Calculated properties

Q: What does r²SCAN with spin-orbit coupling give for BrLaO (P4/nmm) (r²SCAN-relaxed geometry)?
A: The calculated E$_{g}$ (direct) is 4.15 eV.
Measurements on BrLaO (P4/nmm) find a band gap of 5.35 eV (powder, diffuse reflectance).

Q: What does r2SCAN give for CaSiF6 (R-3)?
A: The calculated E$_{g}$ (direct) is 8.78 eV.

Task: estimate the r2SCAN result for CdTe.
Answer: calculated E$_{g}$ (direct) 1.15 eV and calculated energy gap including spin-orbit interaction 0.89 eV
Experiment gives it a band gap of 1.47 eV (direct) and a band gap of 1.44 eV (β, 300 K).

Task: estimate the HSE06 result for La$_{2}$MgTe$_{4}$ (I$\bar{4}$2d).
Answer: calculated E$_{g}$ (direct) 1.57 eV, calculated energy gap including spin-orbit interaction 1.28 eV and calculated E$_{g}$^dir (with SOC) 1.28 eV

Q: What does HSE06 give for SrAlCmO4 (I4mm)?
A: The calculated E$_{g}$ (direct) is 4.86 eV and the calculated energy gap including spin-orbit interaction is 4.49 eV.

Task: estimate the HSE06 result for Na$_{2}$SSe (P$\bar{6}$m2).
Answer: calculated E$_{g}$ (direct) 1.77 eV, calculated energy gap including spin-orbit interaction 1.65 eV and calculated E$_{g}$^dir (with SOC) 1.65 eV

Q: What does HSE06 give for O$_{8}$PbSe$_{2}$U (Pmc2$_{1}$)?
A: The calculated E$_{g}$ (direct) is 3.55 eV, the calculated energy gap including spin-orbit interaction is 3.31 eV and the calculated E$_{g}$^dir (with SOC) is 3.33 eV.

Task: estimate the HSE06 result for Al$_{4}$As$_{5}$Ga (P3m1).
Answer: calculated E$_{g}$ (direct) 2.17 eV and calculated energy gap including spin-orbit interaction 2.03 eV

Q: What does HSE06 give for Gd$_{2}$Hf$_{4}$O$_{11}$ (Cm)?
A: The calculated E$_{g}$ (direct) is 6.12 eV and the calculated energy gap including spin-orbit interaction is 5.89 eV.

Task: estimate the r²SCAN+U result for BiLaO$_{3}$ (C2/m).
Answer: calculated E$_{g}$ (direct) 2.81 eV

Q: What does HSE06 give for Cs3LaNp2Te6 (C2/m)?
A: The calculated E$_{g}$ (direct) is 1.90 eV.

Q: What does HSE06 give for Cu2SnV3(PO4)6 (P1)?
A: The calculated E$_{g}$ (direct) is 0.36 eV and the calculated energy gap including spin-orbit interaction is 0.36 eV.